Calculated properties

compound	symmetry	system	method	volume per atom [Å³/atom]	observed
Ba4Ge3O10	I4/mmm, No. 139	-	rigid-ion Morse (force field)	13.1	-
C16H13N3S2	P21	-	r2SCAN+rVV10	10.1	-
YSe2F	C2, No. 5	-	r2SCAN+rVV10	23.1	-
YNiCuSi2	I-4m2, No. 119	-	BLYP	16.2	-
TaNbSe3	P21/m, No. 11	-	r2SCAN+rVV10	20.2	-
In2SnTe	I-42d, No. 122	-	r2SCAN+rVV10	35.9	-
CuSc6Hf2N9	R-3m	-	r2SCAN meta-GGA	11.9	-
ordered Sc0.4Ga0.4Al0.2N	R3m, No. 160	-	optB88-vdW	10.1	-
ordered Sn0.75Si0.25	P2221, No. 17	-	r2SCAN meta-GGA	31.1	-
MgZnSn2As4	I-4	-	DFT-LDA	26.0	-
TaVSn2	I4mm, No. 107	-	DFT (PBEsol)	20.3	-
Sc2CoInC	P4/mmm	-	r2SCAN meta-GGA	16.2	-
Tl2BiOF5	I4mm, No. 107	-	SevenNet-0 (machine-learned potential)	21.3	-
BaSrDyNbO6	P-1, No. 2	-	r2SCAN meta-GGA	14.6	-
ScMnSi	P-62m, No. 189	-	r2SCAN meta-GGA	16.5	-
ordered Rb0.5Li0.5Cl	Cmcm, No. 63	-	r2SCAN+rVV10	26.0	-
Zr2Ni2Sn	Cmmm, No. 65	+1.5% biaxial strain in the (010) plane	OFR2	17.6	unstrained Zr2Ni2Sn (P4/mbm): volume = 17.05 Å³/atom (diffraction)
Hf3W3Ge2Si	P-62m, No. 189	-	rMS-RPBEl	16.7	-
AgFe4F14	P-1, No. 2	-	r2SCAN+U	13.5	-
BaIrAgGa2	P4/mmm, No. 123	-	r2SCAN meta-GGA	24.3	-
CrNb4	C2/m, No. 12	-	MACE-MPA-0 (machine-learned potential)	16.9	-
Ta4NbC4	I4/m, No. 87	-	r2SCAN meta-GGA	12.2	-
Sr3Mg4Zn2N6	C2/m, No. 12	-	r2SCAN meta-GGA	14.0	-
ZrTiCuIn	P4mm, No. 99	-	r2SCAN meta-GGA	18.2	-